DFT results

Q: What does r2SCAN+rVV10 give for ilmenite-type TiSnO3?
A: The formation energy is -2.6 eV/atom.

Q: What does r2SCAN+U give for CaFe2(P2O7)2 (P-1) (at 600 K)?
A: The lattice thermal conductivity within one 100 nm grain (a) is 1.6 W/(m K), the lattice thermal conductivity within one 100 nm grain (b) is 1.8 W/(m K) and the lattice thermal conductivity within one 100 nm grain (c) is 1.4 W/(m K).

Q: What does DFT-PBEsol give for TaRu3B (Pm-3m)?
A: The lowest optical phonon at the zone centre (negative if imaginary) is 89.33 cm⁻¹, the electron-phonon coupling constant λ is 0.203 and the electrons' mean free path at 300 K is 13.75 nm.

Q: What does DFT-r2SCAN give for ZnF3 (R-3c, No. 167)?
A: The shear modulus is 25.8 GPa, the Young's modulus is 61.4 GPa, the Poisson ratio is 0.19, the density is 4.27 g/cm³, the hydrostatic bulk modulus is 28.7 GPa and the universal anisotropy index is 4.3.

Q: What does r2SCAN+rVV10 give for amorphous Si51La36Al13 oxide (remark: a learned potential made the glass)?
A: The mean Born charge (Al) is 2.76 e, the mean Born charge (La) is 3.96 e, the mean Born charge (O) is -1.94 e and the mean Born charge (Si) is 3.19 e.

Q: What does TM give for lanthanum niobate (LaNbO4) (I41/a, No. 88) ((001)-plane biaxial strain: +1.6%)?
A: The volume is 14 Å³/atom.
Experimentally, unstrained LaNbO4 (C2/c) has a volume of 13.85 Å³/atom (diffraction).

Q: What does r2SCAN+rVV10 give for RaHgO2 (R-3m, No. 166)?
A: The energy above hull is 0.0 meV/atom, the cohesive energy is 3.72 eV/atom, the density is 7.55 g/cm³ and the formation energy with spin-orbit coupling is -1.708 eV/atom.

Q: What does DFT-r2SCAN give for LiSbSe2 (R-3m, No. 166)?
A: The shear modulus is 26 GPa and the Young's modulus is 64 GPa.

Q: What does DFT-r2SCAN give for W3B (Cmcm)?
A: The surface energy of the lowest termination of the easiest face at the B-rich limit is 3.02 J/m² and the work function of the lowest termination of the easiest face at the B-rich limit is 4.82 eV.

Task: estimate the Boltzmann equation in r2SCAN result for Gd3CdAlS7 (P63, No. 173).
Answer: share of the lattice thermal conductivity that is tunnelling between modes at 300 K by the Boltzmann equation in r2SCAN 16.63 % and mean width of the phonons, as a share of their frequency, in r2SCAN at 300 K 2.7 %

Task: estimate the HSE06+D3 result for ZrSnSSe3 (P3m1, No. 156) (2 GPa).
Answer: calculated band gap 1.0 eV

Q: What does DFT-r2SCAN give for Sr5Nb4O15 (P-3c1, No. 165)?
A: The magnetic moment is 0.0 μB/atom.